DFT results

Crystal	Space group	System	Method	Remark	Result	observed
palladium tin antimonide (Pd$_{4}$SnSb)	P4mm	-	PBEsol	-	lowest optical phonon at the zone centre (negative if imaginary) 53.03 cm⁻¹	-
magnesium indium telluride (MgIn$_{2}$Te$_{4}$)	P$\bar{4}$2m	-	r2SCAN+rVV10 and r2SCAN	-	mean longitudinal polar phonon 21 meV	-
CuCrO4	Cmcm	+0.8% uniaxial strain along [100]	r2SCAN	doubtful: this method may have relaxed the cell to another structure than the given one	lattice constant a 5.553 Å; lattice constant b 8.045 Å; lattice constant c 6.248 Å; density 4.272 g/cm³	CuCrO4 (CrVO4 structure type, orthorhombic, Cmcm): a = 5.439, b = 8.972, c = 5.89 Å (300 K, Cmcm setting, x-ray powder diffraction, on the paper's own axes)
NiO$_{2}$Se	P1	-	r2SCAN+U	-	electron effective mass 6.20 m_e	-